Laboratory data

## Na2Mg5P4O16 (P-1, 27 atoms per cell, 297 K, diffraction)
Experimental results
cell volume V: 302.8 Å³

## EuAg4In8 (I4/mmm, 26 atoms per cell, single crystal, 296 K, single-crystal X-ray diffraction)
Experimental results
cell volume V: 551.4 Å³